| formula | space group | system | measured | theory | result |
|---|---|---|---|---|---|
| ThO2 | Fm-3m | at 9 GPa | ThO2 (fluorite (cubic), Fm-3m) at ambient pressure: band gap = 5.4 eV (single crystal, spectroscopic ellipsometry) | DFT-PBEsol | calculated smallest direct gap 4.540 eV |
| La3BiSn4O14 | No. 166 | - | - | r²SCAN shifted to the HSE06 gap | onset of direct absorption at 1 per μm 5.23 eV; calculated onset above band gap 0.68 eV; onset of direct absorption at 10 per μm 5.36 eV; direct absorption at 589 nm 0.00 per μm; efficiency of an ideal solar cell 0.5 μm thick by direct absorption 0.0 % |
| ZrTeSe | No. 156 | - | - | r²SCAN+rVV10 | permittivity at 633 nm (ε1) -2.8; permittivity at 633 nm (ε2) 12 |
| Zr2Cu2Au | No. 127 | - | - | DFT-r2SCAN | bulk modulus 146 GPa |